DFT results

Q: What does r2SCAN meta-GGA give for orthorhombic Ta-Ru-Rh-Ir compound TaRuRhIr [Pmmm, #47] (remark: metallic, and in good metals electrons carry most of the heat)?
A: The κ$_{e}$ (Wiedemann–Franz, 300 K) is 70 W/mK, the K/G is 1.77, the longitudinal sound velocity is 5.78 km s⁻¹, the speed of sound (transverse waves) is 3.28 km s⁻¹, the average acoustic velocity is 3.65 km s⁻¹, the θ$_{Debye}$ is 444 K and the minimum phonon thermal conductivity is 1.2 W/mK.

Q: What does r2SCAN meta-GGA give for rhombohedral Zn-Al compound ZnAl$_{4}$ [R$\bar{3}$m, #166] (remark: metallic, and in good metals electrons carry most of the heat)?
A: The κ$_{e}$ (Wiedemann–Franz, 300 K) is 220 W/mK, the K/G is 2.50, the longitudinal sound velocity is 6.20 km s⁻¹, the speed of sound (transverse waves) is 3.17 km s⁻¹, the average acoustic velocity is 3.55 km s⁻¹, the θ$_{Debye}$ is 422 K and the minimum phonon thermal conductivity is 1.1 W/mK.

Task: estimate the r2SCAN meta-GGA result for tetragonal Pt-Cu-Zn compound PtCu$_{6}$Zn [P4/mmm, #123] (remark: metallic, and in good metals electrons carry most of the heat).
Answer: κ$_{e}$ (Wiedemann–Franz, 300 K) 150 W/mK, K/G 3.00, longitudinal sound velocity 4.74 km s⁻¹, speed of sound (transverse waves) 2.28 km s⁻¹, average acoustic velocity 2.56 km s⁻¹, θ$_{Debye}$ 331 K and minimum phonon thermal conductivity 0.98 W/mK

Q: What does r2SCAN meta-GGA give for tetragonal Mg-Al compound MgAl [P4/mmm, #123] (remark: metallic, and in good metals electrons carry most of the heat)?
A: The κ$_{e}$ (Wiedemann–Franz, 300 K) is 160 W/mK, the K/G is 1.64, the longitudinal sound velocity is 6.97 km s⁻¹, the speed of sound (transverse waves) is 4.04 km s⁻¹, the average acoustic velocity is 4.49 km s⁻¹, the θ$_{Debye}$ is 502 K and the minimum phonon thermal conductivity is 1.2 W/mK.

Task: estimate the r2SCAN meta-GGA result for tetragonal Zr-Nb-Ag compound Zr$_{2}$NbAg [P4/mmm, #123] (remark: metallic, and in good metals electrons carry most of the heat).
Answer: electronic thermal conductivity at 300 K from the Wiedemann–Franz law (PBEsol) 19 W/mK, K/G 3.48, longitudinal sound velocity 4.46 km s⁻¹, speed of sound (transverse waves) 2.03 km s⁻¹, average acoustic velocity 2.29 km s⁻¹, θ$_{Debye}$ 250 K and minimum phonon thermal conductivity 0.64 W/mK

Task: estimate the r2SCAN+rVV10 result for orthorhombic barium bismuth antimonide (Ba$_{2}$BiSb$_{2}$) [Immm, #71] (remark: metallic, and in good metals electrons carry most of the heat).
Answer: Wiedemann-Franz electronic thermal conductivity κ$_{el}$ at 300 K in PBEsol with spin-orbit coupling 7.1 W/mK, K/G 2.06, longitudinal sound velocity 3.15 km s⁻¹, speed of sound (transverse waves) 1.71 km s⁻¹, average acoustic velocity 1.91 km s⁻¹, θ$_{Debye}$ 171 K and minimum phonon thermal conductivity 0.33 W/mK

Q: What does r2SCAN meta-GGA give for tetragonal calcium palladium germanide (CaPd$_{2}$Ge$_{2}$) [I4/mmm, #139] (remark: metallic, and in good metals electrons carry most of the heat)?
A: The κ$_{e}$ (Wiedemann–Franz, 300 K) is 31 W/mK, the K/G is 3.11, the longitudinal sound velocity is 4.42 km s⁻¹, the speed of sound (transverse waves) is 2.10 km s⁻¹, the average acoustic velocity is 2.36 km s⁻¹, the θ$_{Debye}$ is 264 K and the minimum phonon thermal conductivity is 0.68 W/mK.
In the lab, it shows a Debye temperature of 259 K (ThCr2Si2-type tetragonal, single crystal, calorimetric, low-temperature heat capacity).

Task: estimate the r2SCAN meta-GGA result for triclinic ordered TiGe$_{0.25}$Si$_{1.75}$ [P$\bar{1}$, #2] (calculated at 300 K) (remark: metallic, and in good metals electrons carry most of the heat; the lattice part leaves out scattering by electrons, so may be too high).
Answer: electronic thermal conductivity at 300 K from the Wiedemann–Franz law (PBEsol) 39 W/mK, lattice contribution to the thermal conductivity 15 W/mK, isotopically pure lattice thermal conductivity 16 W/mK, phonon thermal conductivity for a grain size of 100 nm 9.6 W/mK, lattice thermal diffusivity 6.2 mm²/s, C$_{V}$/V 2.46 MJ/(m³ K) and heat-capacity-weighted anharmonic linewidth-to-frequency ratio in percent 0.45